DFT results

## C6H10N3O6PZn (space group #2)
HSE06 results
calculated band gap: 6.0 eV

## LiCaYBr6 (space group P-31c), Li vacancy
r2SCAN+rVV10 with HSE06 band edges results
remark: further charges may be stable
acceptor ionization energy (0/-): 1.28 eV
(0/-) acceptor level below the conduction band: 3.94 eV

## RbNiTc2O8 (space group #12)
HSE06 results
calculated bandgap Eg for a single spin orientation: 4.12 eV

## Ag8Zn3Ga2 (space group #12)
r²SCAN results
volume-specific absorption cross-section σ_abs/V of a small sphere in H₂O (400–700 nm): 15 μm²/μm³
volume-specific absorption cross-section σ_abs/V of a small sphere in H₂O (700–1350 nm): 3.2 μm²/μm³

## (110) Hf2FeIn surface (space group #123), 10.7 Å thick
r²SCAN results
surface energy: 1.5 J m⁻²

## (H3O)Sc(H5O2)F5·2H2O (space group #7)
r2SCAN+rVV10 results
cell volume per atom: 9 Å³ per atom

## Ba4OBr6 (space group #186)
r2SCAN+rVV10 and r2SCAN results
remark: signs depend on the cell's orientation
piezoelectric coefficient d15: 1.7 pC/N
piezoelectric coefficient d31: 4.1 pC/N
piezoelectric coefficient d33: -11.2 pC/N

## Be4Te3O (space group #215)
MACE-MPA-0 (machine-learned potential) results
lowest zone-center optical phonon frequency (negative if imaginary): 95.45 cm-1

## BaIn2O4 (space group #62)
r²SCAN results
cell volume per atom: 14 Å³ per atom
experimental value: BaIn2O4 (P21/c): volume 14.68 Å³/atom (diffraction)

## Ra4Pt2Se (space group R-3m), (0001) surface
r2SCAN+rVV10 results
surface energy: 0.3 J m⁻²

## Hf2In (space group #139)
r²SCAN results
density of states at the Fermi energy including spin-orbit interaction: 0.41 per eV per atom

## Mn3O5F (space group #2)
r2SCAN+U results
electric field gradient Vzz at F: 10.5 ×10²¹ V/m²
(Vxx − Vyy)/Vzz at the F site: 0.93

## La6Bi3AsTe2 (space group #12)
r2SCAN+rVV10 results
plasma energy ħω_p: 3.09 eV
r.m.s. Fermi speed: 5.78 ×10⁵ m/s
ρλ: 31.0 ×10⁻¹⁶ Ω m²
ωp,min: 3.06 eV
max. plasma freq.: 3.12 eV
resistivity–mean free path product along the best axis: 30.0 ×10⁻¹⁶ Ω m²

## SrCd2O3 (space group #65), in the unit cell of SrCu2O3
HSE12s results
remark: doubtful
calculated band gap: 0.7 eV

## Hg4In5Te (space group #166)
r2SCAN+rVV10 results
second-highest principal plasma energy divided by the highest: 1
α_sol (flat surface): 21 %
visible light transmission (VLT) at 10 nm film thickness: 19 %
plasmonic FOM (−Re ε/Im ε) at 633 nm: 0.95
633 nm reflectivity: 76 %
variation of reflectance R with polarisation at 633 nm: 2 points

## La3InO6 (space group #36), La antisite on the In site
r2SCAN with HSE06 band edges results
remark: further charges may be stable
0–0 transition energy for hole capture starting from charge state -2: 3.27 eV
Franck–Condon shift for hole capture at charge -2: 1.11 eV
average phonon energy for hole capture in charge state -2: 36 meV
classical NMP hole-capture barrier (initial charge state -2): 1.04 eV
luminescence band maximum for radiative capture of a hole by the defect with charge -2: 2.15 eV
spectral width of the emission at T = 300 K (h⁺ capture, initial q = -2): 0.61 eV

## Ni3MnTe8 (space group C2/m)
r2SCAN+rVV10 results
average QTAIM atomic volume of Ni: 12.6 Å^3
average QTAIM atomic volume of Mn: 12.2 Å^3
average QTAIM atomic volume of Te: 29.1 Å^3

## tetragonal SrHfO3 (space group I4/mcm)
HSE06 results
optical dielectric constant: 3.88
index of refraction: 1.97
Δn: 0.025
sub-bandgap reflectance: 0.107
αe: 8.00 Å³ per formula unit

## Y2RhPd (space group P4/mmm), neutral Pd vacancy, 32-atom cell, from the pure elements
rMS-RPBEl results
remark: doubtful: it includes the strain energy of another functional's geometry
formation energy: 1.8 eV

## NbPt2SeS2Te3 (space group Cm)
HLE17 results
calculated band gap: 0.0 eV

## Mo2CuAl5 (space group #123)
r²SCAN results
minimum Al–Al interatomic distance: 2.66 angstrom
shortest Mo–Al bond length: 2.66 angstrom
shortest Mo–Cu bond length: 2.66 angstrom

## Ba3Cr2ZrO9 (space group C2)
r2SCAN+U results
electric field gradient Vzz at Cr: -4.95 ×10²¹ V/m²
(Vxx − Vyy)/Vzz at the Cr site: 0.63
size of the Cr NMR quadrupolar coupling CQ: 18.0 MHz
Cr NQR frequency ν_NQR (highest line): 9.56 MHz
electric field gradient Vzz at Zr: 1.94 ×10²¹ V/m²
(Vxx − Vyy)/Vzz at the Zr site: 0.35

## LuBi(BO3)2 (space group #148), Bi antisite on the Lu site
r2SCAN with HSE06 band edges results
remark: further charges may be stable
(0/4-) transition level above the valence band: 3.84 eV
(0/4-) transition level below the conduction band: 1.41 eV

## Cs2NaMoBr6 (space group Fm-3m)
r2SCAN+U+rVV10 results
remark: without LO-TO splitting
highest Γ-point phonon frequency: 229 cm-1